{"formula": "Co2SeO3F2 (Pnma, 32 atoms per cell, 293 K, diffraction)", "source": "experimental", "cell volume": "389.2 Å³, or 12.16 Å³ per atom"}
{"formula": "SiH14C4N2F6 (P-1, Z = 1, 296 K, diffraction)", "source": "experimental", "cell volume": "231.8 Å³, or 8.58 Å³ per atom"}
{"formula": "KMgF3 (perovskite, Pm-3m, Z = 1, cubic perovskite cell)", "source": "experimental", "cell volume": "64.48 Å³, or 12.90 Å³ per atom"}
{"formula": "Mn2VAl (L2_1 Heusler, Fm-3m, 16 atoms per cell, polycrystal, 298 K, annealed, X-ray diffraction)", "source": "experimental", "cell volume": "205 Å³, or 12.81 Å³ per atom"}
{"formula": "Co21Re2B6 (Cr23C6 type (tau), Fm-3m, 116 atoms per cell)", "source": "experimental", "cell volume": "1156 Å³, or 9.96 Å³ per atom"}
{"formula": "K2AgBi (C2221, 16 atoms per cell, diffraction)", "source": "experimental", "cell volume": "560.2 Å³, or 35.01 Å³ per atom"}
{"formula": "KMnF3 (Pm-3m, 5 atoms per cell)", "source": "experimental", "cell volume": "73.35 Å³, or 14.67 Å³ per atom"}
{"formula": "Li2FeSiO4 (orthorhombic Pmnb polymorph, Pnma, 32 atoms per cell, 300 K, Pmnb setting, powder X-ray diffraction)", "source": "experimental", "cell volume": "336.9 Å³, or 10.53 Å³ per atom"}
{"formula": "Cs2H4RuNCl5O3 (P21/c, 64 atoms per cell, diffraction)", "source": "experimental", "cell volume": "1289 Å³, or 20.13 Å³ per atom"}
{"formula": "ZnS (wurtzite, P63mc, Z = 2)", "source": "experimental", "cell volume": "78.9 Å³, or 19.73 Å³ per atom"}
{"formula": "TlS (I4/mcm, 16 atoms per cell, diffraction)", "source": "experimental", "cell volume": "412.2 Å³, or 25.76 Å³ per atom"}
{"formula": "Na2NpO4 (Pbam, Z = 2, 295 K)", "source": "experimental", "cell volume": "192.6 Å³, or 13.76 Å³ per atom"}